Formula	Space group	Case	Method	Remark	Result	experiment
hexagonal GaN	-	-1% uniaxial strain along [0001]	GGA-PBEsol	-	volume per atom 11.3 A^3/atom	unstrained GaN (P63mc): volume 11.52 Å³/atom (diffraction)
3C-SiC	F-43m	-1.2% biaxial strain in the (001) plane	revTPSS	doubtful	hole effective mass (harmonic mean over directions) 0.493 m_e	unstrained SiC (3C, F-43m): hole mass 0.45 m_e
CdLi2SiO4	Pmn21	-	GGA-PBE	-	ρ 3.98 g/cc; E_hull (compound itself excluded from the hull) -34 meV per atom; cohesive energy of the solid 4.81 eV/atom	-
Zr2LiN3	Immm	-	r²SCAN	-	ρ 5.47 g/cc; cohesive energy of the solid 6.26 eV/atom	-
LaRbS2	R-3m	-	GGA-PBEsol	-	calculated Eg 2.51 eV	LaRbS2 (R-3m): band gap 3.84 eV (doped, band edge in photoluminescence excitation)
AlBP2	R3m	-2% uniaxial strain along [11-20]	r²SCAN	-	calculated Eg 0.40 eV	-
SrRhIO6	P312	-	r2SCAN+rVV10	without LO-TO splitting	highest Γ-point phonon frequency 677 cm⁻¹	-
hcp Ti	-	-0.8% biaxial strain in the (0001) plane	SevenNet-l3i5 (machine-learned potential)	-	lowest optical phonon frequency at Γ (imaginary shown as negative) 87.61 cm⁻¹	-
Ga7Pd3	Im-3m	neutral Ga-on-Pd antisite, 40-atom cell	r²SCAN	-	density of states N(E) averaged over approximately EF ± 0.4 eV 0.201 states/eV per atom	-
pyroxene-type GaBiO3	-	-	r²SCAN	-	calculated Eg 2.40 eV	-
Si5H8Cl4	I-4	-	r2SCAN+D4	-	net magnetic moment μ 0.00 Bohr magnetons per atom	-
Be2Li3GeSi	R3m	-	anisotropic Eliashberg theory in PBEsol	-	superconducting critical temperature Tc (anisotropic Migdal–Eliashberg) 3.5 K	-
ordered Sn0.5Si0.5O2	I41/amd	-	RPBE	-	hole effective mass (harmonic mean over directions) 2.328 m_e	-
Bi2AgLu	P4/nmm	-	PBEsol with the coupling to phonons	-	γ 3.50 mJ/(mol K²)	-
Rh3Sc2Ge5	Cmc21	-	r²SCAN	-	net magnetic moment μ 0.00 Bohr magnetons per atom	-
HgMg2Te3	I-4m2	-	r2SCAN+rVV10	-	net magnetic moment μ 0.00 Bohr magnetons per atom	-